Simulation summary

Ni5GeTe2 [I4/mmm] by r²SCAN+rVV10 → cell volume per atom 15.9 Å^3/atom
lithium manganese aluminum fluoride LiMnAlF6 [P-31c] by r²SCAN+U → cell volume per atom 10.6 Å^3/atom
B-Ta2O5 [C2/c] by MACE-MPA-0+D3(BJ) (machine-learned potential) → cell volume per atom 12.1 Å^3/atom; vs experimental value: Ta2O5 (Pmmm): volume = 12.73 Å³/atom (diffraction)
Zn2BeSi3N6 [Pna2_1] by HSE → cell volume per atom 9.6 Å^3/atom
SrMgAg5 [I-4m2], -0.75% uniaxial strain along [001] by HSE → cell volume per atom 21.3 Å^3/atom
V6O5F19 [P1] by r²SCAN+U+rVV10 → cell volume per atom 12.3 Å^3/atom
galena (PbS) [Fm-3m], +3% uniaxial strain along [110] by DFT-LDA → cell volume per atom 25.3 Å^3/atom; vs experimental value: unstrained PbS (Fm-3m): volume = 26.06 Å³/atom (250 K, diffraction)
Bi2Se2Te [R3m], +1% (0001) biaxial strain by CHGNet 0.3.0+D3(BJ) (machine-learned potential) (remark: doubtful: it relaxed to a cell whose proportions differ from the given one's by over 8%) → cell volume per atom 29.5 Å^3/atom; vs experimental value: unstrained Bi2Se2Te (R-3m): volume = 29.43 Å³/atom (diffraction)